ordered Si0.5Sn0.5 [Ama2], As dopant on a Si site (3-fold site), 1 in 16 by PBEsol => substitution energy -0.43 eV
CrMn2O6 [P1] by r²SCAN+U => density 4.86 g/cm³, energy above competing phases 26 meV/atom
Tl2PbGeTe2, free-standing 2D crystal by optB88-vdW => density of states within about 0.2 eV of the Fermi level 0.083 states/eV per atom
Hg2SSe [P-4m2], on the lattice of Cd2SSe by PBEsol => lowest optical phonon at the zone centre (negative if imaginary) 12.49 cm⁻¹
B2 AgMg by PBEsol, harmonic => lowest optical phonon at Γ (negative if imaginary) by PBEsol 209 cm⁻¹, highest phonon at Γ without the LO shift by PBEsol 209 cm⁻¹, lowest phonon among the waves that double the cell (negative if imaginary) by PBEsol 47 cm⁻¹, most imaginary phonon (negative, or 0 if there is none) by PBEsol 0 cm⁻¹, top of the phonon spectrum by PBEsol 258 cm⁻¹, mean phonon frequency by PBEsol 151 cm⁻¹
Ga2Mg2Lu [I4/mmm], element: Lu by PBEsol, harmonic => lowest optical phonon at Γ (negative if imaginary) by PBEsol 89 cm⁻¹, highest phonon at Γ without the LO shift by PBEsol 317 cm⁻¹, lowest phonon among the waves that double the cell (negative if imaginary) by PBEsol 55 cm⁻¹, most imaginary phonon (negative, or 0 if there is none) by PBEsol 0 cm⁻¹, top of the phonon spectrum by PBEsol 331 cm⁻¹, mean phonon frequency by PBEsol 162 cm⁻¹
Al2SnC2 [P-3m1] by SevenNet-l3i5 (machine-learned potential) => shear modulus (Hill average) 26.97 GPa, Young's modulus (Hill average) 74.14 GPa, elastic constant C11 239.3 GPa, elastic constant C12 74.81 GPa, elastic constant C13 33.55 GPa, elastic constant C33 155.3 GPa
FeNiOF3 [P2_1] by r²SCAN+rVV10 => largest atomic moment 3.67 μB, magnetisation 0.00 T, lead of parallel spins over the best other order -176 meV per magnetic atom
ZrO2 [P42/nmc], at 1.5 GPa by LDA => static dielectric constant 37.9; vs measured: ZrO2 (tetragonal, P42/nmc) at ambient pressure: static permittivity = 26 (ceramic, 298 K, at 100 kHz)
Cu2Rh4Ge2H [C2], no spin by r2SCAN => density 10.40 g/cm³, cohesive energy 4.66 eV/atom, states at Fermi level 0.24 per eV per atom
CoCs3S3 [P6_3/m] by r2SCAN => density 3.20 g/cm³, cohesive energy 3.28 eV/atom
MnGe3Te4 [Pm] by r²SCAN+rVV10 => electron effective mass 0.23 electron masses
rhombohedral tetraaluminium tricarbide, at 10 GPa by PBEsol => volume 10.9 Å³ per atom; vs measured: Al4C3 (R-3m) at ambient pressure: volume = 11.42 Å³/atom (diffraction)
MnNa4OF4 [Cm] by r²SCAN+U => largest atomic moment 4.03 μB, magnetisation 0.00 T, lead of parallel spins over the best other order -91 meV per magnetic atom
alpha-lanthanum metaborate by HSE06 => calculated band gap 7.40 eV
Cs2SCl4 [P4/mmm] by PBE => density 2.65 g/cm³, energy above competing phases 35 meV/atom, cohesive energy 2.69 eV/atom